Simulation summary

Q: What does CHGNet 0.3.0 (machine-learned potential) give for Y5LiIn4 (P4/mmm) (at 4 GPa) (remark: doubtful: it relaxed to a cell whose proportions differ from the given one's by over 8%)?
A: The atomic volume is 24.7 Å^3/atom.

Task: estimate the MS2 result for L12 Cu<sub>3</sub>Ag (Pm-3m).
Answer: atomic volume 12.7 Å^3/atom

Q: What does DFT (r2SCAN) give for monoclinic CaYAgS<sub>3</sub> (C2/m)?
A: The atomic volume is 22.1 Å^3/atom.

Task: estimate the DFT (LDA) result for Hf2SiGeO8 (C222).
Answer: atomic volume 11.5 Å^3/atom

Task: estimate the DFT (r2SCAN) result for hexagonal ZnTa<sub>3</sub>B<sub>8</sub> (P6/mmm).
Answer: atomic volume 9.3 Å^3/atom

Task: estimate the DFT (r2SCAN) result for tetragonal Hf<sub>4</sub>TaSb<sub>4</sub> (I4/m).
Answer: atomic volume 24.3 Å^3/atom

Q: What does r2SCAN+rVV10 give for orthorhombic Cs<sub>4</sub>Ta<sub>2</sub>S<sub>11</sub> (Pca2<sub>1</sub>)?
A: The atomic volume is 29.7 Å^3/atom.

Task: estimate the DFT (r2SCAN) result for orthorhombic Ba<sub>4</sub>CoNbO<sub>8</sub> (Cmmm).
Answer: atomic volume 15.8 Å^3/atom

Q: What does MACE-MPA-0 (machine-learned potential) give for orthorhombic GaAl<sub>2</sub>N<sub>3</sub> (Imm2) (uniaxial strain ε = -0.75% along [001])?
A: The atomic volume is 11.0 Å^3/atom.

Q: What does PET-OMat-S (machine-learned potential) give for monoclinic Mg<sub>2</sub>CdS<sub>3</sub> (Cc)?
A: The atomic volume is 24.1 Å^3/atom.

Task: estimate the r2SCAN+rVV10 result for tetragonal CuGaSnS<sub>4</sub> (I-4).
Answer: atomic volume 21.5 Å^3/atom

Task: estimate the hybrid DFT (HSE06) result for FeSi-type RhSn.
Answer: atomic volume 16.9 Å^3/atom
Experimentally, it has a volume of 16.92 Å³/atom (diffraction).

Task: estimate the r2SCAN+rVV10 result for Ra2OAtF (C2/m).
Answer: atomic volume 31.6 Å^3/atom

Task: estimate the hybrid DFT (HSE06) result for sphalerite ZnTe.
Answer: atomic volume 29.1 Å^3/atom
Experimentally, it has a volume of 28.22 Å³/atom (diffraction).

Task: estimate the hybrid DFT (HSE06) result for WRuCoNi (Pmmm) (+3% biaxial strain in the (001) plane).
Answer: atomic volume 13.0 Å^3/atom

Q: What does DFT-PBEsol give for Ta8Rh (I4/mmm)?
A: The atomic volume is 17.1 Å^3/atom.

Task: estimate the r2SCAN+U result for monoclinic K<sub>2</sub>InPuBr<sub>6</sub> (P2<sub>1</sub>/c).
Answer: atomic volume 37.0 Å^3/atom

Task: estimate the DFT (r2SCAN) result for O3-NaVS<sub>2</sub> (R-3m).
Answer: atomic volume 18.1 Å^3/atom
Experiment gives NaVS2 (R3m) a volume of 16.98 Å³/atom (diffraction).

Task: estimate the DFT-PBEsol result for tetragonal BaC<sub>2</sub> (I4/mmm).
Answer: atomic volume 22.3 Å^3/atom

Q: What does DFT (LDA) give for β-cristobalite SiO2 (I-42d)?
A: The atomic volume is 14.7 Å^3/atom.
When SiO2 (P3221) is measured, the volume is 12.56 Å³/atom (diffraction).

Q: What does MACE-MPA-0 (machine-learned potential) give for rhombohedral SiGe (R3) (pressure: 5 GPa)?
A: The atomic volume is 18.7 Å^3/atom.

Q: What does EAM (force field) give for Ag3Pd (Pm-3m)?
A: The atomic volume is 16.3 Å^3/atom.

Task: estimate the hybrid DFT (HSE06) result for Sb5AlN3P3 (P3m1).
Answer: atomic volume 25.6 Å^3/atom

Task: estimate the DFT (r2SCAN) result for a disordered solid solution of Zr<sub>5</sub>Ge<sub>0.75</sub>Ir<sub>2.25</sub> (P6<sub>3</sub>/mcm).
Answer: atomic volume 19.6 Å^3/atom